wolframite NiWO4
functional: DFT (r2SCAN)
average volume per atom: 10.6 Å³ per atom
experiment: volume 10.65 Å³/atom (diffraction)

AlSb (001) covered by TiZn2
functional: DFT (r2SCAN)
energy per unit interface area: 0.78 J/m2